{"compound": "Fe2Ga3", "space_group": "P-3m1", "method": "PBEsol+DMFT", "electronic heat capacity coefficient γ [mJ/(mol K²)]": 72.55}
{"compound": "rhombohedral LaCuO₃", "system": "+0.5% equibiaxial strain in (0001)", "method": "PBEsol+DMFT", "electronic heat capacity coefficient γ [mJ/(mol K²)]": 3.730}
{"compound": "Y3Ru2In", "space_group": "P4/mmm", "system": "+2% uniaxial strain along [100]", "method": "PBEsol+DMFT", "electronic heat capacity coefficient γ [mJ/(mol K²)]": 7.902}
{"compound": "Ni1 V1", "space_group": "P4/mmm", "system": "under uniaxial strain of -1% in the [001] direction", "method": "PBEsol+DMFT", "electronic heat capacity coefficient γ [mJ/(mol K²)]": 6.668}
{"compound": "manganese metal (Mn)", "space_group": "P6₃/mmc", "method": "PBEsol+DMFT", "electronic heat capacity coefficient γ [mJ/(mol K²)]": 4.987, "measured": "Mn (α, I-43m): Sommerfeld coefficient = 13.8 mJ/(mol K²)"}
{"compound": "ordered W₁.₅Mo₀.₅CSi", "space_group": "P3m1", "method": "PBEsol+DMFT", "electronic heat capacity coefficient γ [mJ/(mol K²)]": 5.372}
{"compound": "CaNbGe", "space_group": "I4/mmm", "method": "PBEsol+DMFT", "electronic heat capacity coefficient γ [mJ/(mol K²)]": 5.418}
{"compound": "Al1 N1 Ti2", "space_group": "P6₃/mmc", "system": "-1% equibiaxial strain in (0001)", "method": "PBEsol+DMFT", "electronic heat capacity coefficient γ [mJ/(mol K²)]": 4.944, "measured": "unstrained Al1 N1 Ti2 (MAX phase, P63/mmc): Sommerfeld coefficient = 5.92 mJ/(mol K²) (low-temperature heat capacity)"}
{"compound": "Pd3Se4", "space_group": "Fd-3m", "system": "on the lattice of Mn3Se4", "method": "PBEsol+DMFT", "electronic heat capacity coefficient γ [mJ/(mol K²)]": 9.177}
{"compound": "hexagonal Fe₃Sn", "system": "under uniaxial strain of +0.5% in the [1-100] direction", "method": "PBEsol+DMFT", "electronic heat capacity coefficient γ [mJ/(mol K²)]": 192.08}
{"compound": "Ir7 Pd1 Si4", "space_group": "I-42m", "method": "PBEsol+DMFT", "electronic heat capacity coefficient γ [mJ/(mol K²)]": 20.35}
{"compound": "ScNb3C2P2", "space_group": "P3m1", "system": "-0.5% uniaxial strain along [1-100]", "method": "PBEsol+DMFT", "electronic heat capacity coefficient γ [mJ/(mol K²)]": 4.736}
{"compound": "Zr3TiN", "space_group": "Pm-3m", "method": "PBEsol+DMFT", "electronic heat capacity coefficient γ [mJ/(mol K²)]": 15.255}
{"compound": "rutile niobium dioxide (NbO2)", "space_group": "P4₂/mnm", "system": "in the MoO₂ lattice", "method": "PBEsol+DMFT", "electronic heat capacity coefficient γ [mJ/(mol K²)]": 9.756}
{"compound": "W2VSnS8", "space_group": "Imm2", "method": "PBEsol+DMFT", "electronic heat capacity coefficient γ [mJ/(mol K²)]": 31.74}
{"compound": "Mo2SSe2Te", "space_group": "P3m1", "method": "PBEsol+DMFT", "electronic heat capacity coefficient γ [mJ/(mol K²)]": 5.496}
{"compound": "Pd1 Y3 Zn2", "space_group": "P4/mmm", "method": "PBEsol+DMFT", "electronic heat capacity coefficient γ [mJ/(mol K²)]": 9.414}
{"compound": "C1 Ga1 V2", "space_group": "R-3m", "method": "PBEsol+DMFT", "electronic heat capacity coefficient γ [mJ/(mol K²)]": 6.644}
{"compound": "ordered HgW₀.₅Mo₀.₅N₂", "space_group": "P-6m2", "method": "PBEsol+DMFT", "electronic heat capacity coefficient γ [mJ/(mol K²)]": 3.396}
{"compound": "Cu8 Ti1", "space_group": "I4/mmm", "method": "PBEsol+DMFT", "electronic heat capacity coefficient γ [mJ/(mol K²)]": 19.647}
{"compound": "Rh5 Zn1", "space_group": "P4/mmm", "method": "PBEsol+DMFT", "electronic heat capacity coefficient γ [mJ/(mol K²)]": 24.048}
{"compound": "Cu2 Ni1 Rh1 (11-20)", "space_group": "R-3m", "system": "slab thickness = 3.9 Å", "method": "PBEsol+DMFT", "electronic heat capacity coefficient γ [mJ/(mol K²)]": 23.084}
{"compound": "Co1 Cu1 (0001)", "space_group": "R-3m", "system": "slab thickness = 16.4 Å", "method": "PBEsol+DMFT", "electronic heat capacity coefficient γ [mJ/(mol K²)]": 18.044}
{"compound": "Cd1 Co2 Ga1 Ir2 Ti2", "space_group": "P-4m2", "method": "PBEsol+DMFT", "electronic heat capacity coefficient γ [mJ/(mol K²)]": 12.184}
{"compound": "Ge1 Ta1 Ti2", "space_group": "P4/mmm", "method": "PBEsol+DMFT", "electronic heat capacity coefficient γ [mJ/(mol K²)]": 8.800}
{"compound": "MgNiIn", "space_group": "I4mm", "method": "PBEsol+DMFT", "electronic heat capacity coefficient γ [mJ/(mol K²)]": 3.153}
{"compound": "Co2Ni2InSnSb2", "space_group": "Pmm2", "method": "PBEsol+DMFT", "electronic heat capacity coefficient γ [mJ/(mol K²)]": 16.080}
{"compound": "Au1 Ni1 Sn1", "space_group": "I4/mmm", "system": "under uniaxial strain of -1.5% in the [100] direction", "method": "PBEsol+DMFT", "electronic heat capacity coefficient γ [mJ/(mol K²)]": 6.222}
{"compound": "Co3 Ti1 (100)", "space_group": "I4/mmm", "system": "slab thickness = 3.6 Å", "method": "PBEsol+DMFT", "electronic heat capacity coefficient γ [mJ/(mol K²)]": 51.12}
{"compound": "2H-niobium disulphide (NbS2)", "system": "under uniaxial strain of +1% in the [11-20] direction", "method": "PBEsol+DMFT", "electronic heat capacity coefficient γ [mJ/(mol K²)]": 7.863, "measured": "NbS2 (P63/mmc): Sommerfeld coefficient = 18.39 mJ/(mol K²) (below 10 K, from the heat capacity, on a polycrystal)"}
{"compound": "Ta1 Ti2 W3", "space_group": "P4/mmm", "method": "PBEsol+DMFT", "electronic heat capacity coefficient γ [mJ/(mol K²)]": 21.198}
{"compound": "Cu1 Ni3 Sb1 Sn2", "space_group": "Cm", "method": "PBEsol+DMFT", "electronic heat capacity coefficient γ [mJ/(mol K²)]": 8.421}